First-principles data

- tetragonal perovskite HfSrO3, (001) biaxial strain, ε∥ = +3%, ε⊥ = 0: HSE06+BSE binding energy of the lowest direct exciton 0.547 eV, refractive index at 589 nm with excitons 2.128
- fluorite TiO2 (space group Fm-3m, no. 225): LDA lowest optical phonon at the zone centre (negative if imaginary) 99.17 cm⁻¹
- NdKS2 (space group R-3m, no. 166): r²SCAN and r²SCAN+rVV10 static dielectric constant 12.0
- GaZn2CuS4 (space group I-4, no. 82): HISS volume 19.1 Å³/atom [measured: GaZn2CuS4 (I-42m): volume = 19.03 Å³/atom (299 K, diffraction)]
- Mo2C (space group P-31m, no. 162): r2SCAN electron phonon coupling lambda 1.03, three lowest branches share of lambda 24 %, superconducting temperature 15 K, superconducting temperature anisotropic 15 K, superconducting temperature by McMillan's formula 16 K, superconducting temperature by Allen and Dynes formula 17 K [measured: Mo2C (Pbcn): electron–phonon coupling constant = 0.51 (polycrystal, by McMillan's formula, inverted McMillan formula); Mo2C (phase not stated): superconducting temperature = 2.78 K]
- SrCa2P2 (space group P-3m1), Sr on Ca's site, in the growth that favours it most: r²SCAN+rVV10 with HSE06 band edges formation energy with Fermi level at valence band top (charge 0) 0.14 eV
- aluminum (100) on platinum diphosphide (100): r²SCAN+rVV10 (remark: this method failed a lab check: work of separation) work of separation 2.58 J/m²
- Ga2Cs2As2O (space group C2/m, no. 12), calculated at 300 K: r²SCAN+rVV10 frequency below which heat is carried in 100 nm grains (50%) 47 cm-1, frequency below which heat is carried in 100 nm grains (90%) 134 cm-1
- CsKPdC2 (space group P3m1): MS2 volume 27.0 Å³/atom
- Bi4ZnLa2 (space group P-4m2, no. 115): r2SCAN magnetic moment 0.00 μB/atom
- Ga6PtBa (space group P4/mmm, no. 123): r2SCAN resistivity times mean free path along worst axis 40.7 ×10⁻¹⁶ Ω m²
- 9R-BaMnO3 (space group R-3m): r²SCAN+U (remark: without scattering by spins) lattice thermal conductivity along a at 300 K by the Boltzmann equation in r2SCAN+U 5.92 W/(m K), lattice thermal conductivity along b at 300 K by the Boltzmann equation in r2SCAN+U 5.92 W/(m K), lattice thermal conductivity along c at 300 K by the Boltzmann equation in r2SCAN+U 7.12 W/(m K), lattice thermal conductivity in its best direction at 300 K by the Boltzmann equation in r2SCAN+U 7.12 W/(m K), mean lattice thermal conductivity with one isotope of each element at 300 K by the Boltzmann equation in r2SCAN+U 6.35 W/(m K)